How well do first-principles methods describe rock-salt MnO (Fm-3m)?

C12: experiment: 120 GPa | calculated: r²SCAN+U 124 GPa
TO phonon: experiment: 262 cm⁻¹ (infrared reflectivity oscillator fit) | calculated: LAK 232 cm⁻¹; SCAN 245 cm⁻¹; r²SCAN+U 256 cm⁻¹; r2SCAN meta-GGA 236 cm⁻¹; r²SCAN0 274 cm⁻¹; HSE06 hybrid DFT 247 cm⁻¹; PBE0 247 cm⁻¹; r²SCAN+D4 239 cm⁻¹; revPBE 161 cm⁻¹; vdW-DF2 148 cm⁻¹; HSEsol 259 cm⁻¹; B3LYP 220 cm⁻¹; RPBE 159 cm⁻¹; PBE+U 230 cm⁻¹
Heat capacity at 300 K: experiment: 44.6 J/(mol K) (heat capacity, 298 K); 45.4 J/(mol K) (heat capacity, 298 K); 45.44 J/(mol K) (heat capacity, manganosite, 298 K) | calculated: a learned potential, quasi-harmonic to first order, at constant pressure, on a structure that the potential relaxed and DFT didn't 43.2 J/(K mol MnO)
Thermal expansion at 300 K: experiment: 12.7 10⁻⁶/K (293 K); 11.5 10⁻⁶/K (295 K, compiled room-temperature measurements); 14.1 10⁻⁶/K (273 to 973 K) | calculated: a learned potential, quasi-harmonic to first order, on a structure that the potential relaxed and DFT didn't 11.6 10⁻⁶/K
Grüneisen parameter at 300 K: experiment: 1.542 (rock salt, 280 K, pulse ultrasonics); 1.51 (B1); 1.498 (rock salt, 296 K, pulse ultrasonics) | calculated: a learned potential, quasi-harmonic to first order, on a structure that the potential relaxed and DFT didn't 1.71
Shear modulus: experiment: 69 GPa (rock salt, single crystal, 280 K, Hill average from single-crystal constants, ultrasonic pulse); 67 GPa (polycrystal, 298 K) | calculated: r2SCAN meta-GGA 62 GPa; r²SCAN+U 68 GPa